Computed values

Crystal & Space group & Theory & Remark & Result & observed \\
\hline
La2Re2O7 & Fd-3m & r²SCAN & - & maximum on-site magnetic moment 1.42 Bohr magnetons; saturation magnetization 0.00 T; energy by which FM order is favored over the best competing order -111 meV per magnetic atom & - \\
F8 Mo1 V1 & C2/m & HSE06+D3 & - & maximum on-site magnetic moment 1.00 Bohr magnetons; saturation magnetization 0.00 T; energy by which FM order is favored over the best competing order -22 meV per magnetic atom & - \\
C3 Cl5 Gd6 & C2/m & r²SCAN & the magnetic order is undecided & maximum on-site magnetic moment 7.01 Bohr magnetons; saturation magnetization 0.00 T; absolute value of the spin polarization at E_F 0.00 %; energy by which FM order is favored over the best competing order -2 meV per magnetic atom & - \\
Cr1 Mn2 O6 Sb1 & P21/c & r²SCAN & - & maximum on-site magnetic moment 4.15 Bohr magnetons; saturation magnetization 0.00 T; energy by which FM order is favored over the best competing order -33 meV per magnetic atom & ordered moment 4.8 μB (for Mn, 2 K, neutron powder diffraction) \\